Computed values

DFT-PBEsol gives Heusler LiIrGa2 (at 3 GPa) a cell volume per atom of 13.3 Å^3/atom. Measurements on LiIrGa2 (Fm-3m) at ambient pressure find a volume of 13.53 Å³/atom (diffraction).
PBEsol on HSE06 bands+SOC predicts that GaBP2 [P-4m2] ((001)-plane biaxial strain: -0.5%) has a directionally averaged electron mobility at 300 K of 1216 cm² V⁻¹ s⁻¹, an electron mobility μ_⊥ (perpendicular to the strained plane, T = 300 K) of 1834 cm² V⁻¹ s⁻¹, a μ_h (300 K, directional average) of 644.0 cm² V⁻¹ s⁻¹ and a μ_h (strain-plane average, 300 K) of 596.3 cm² V⁻¹ s⁻¹.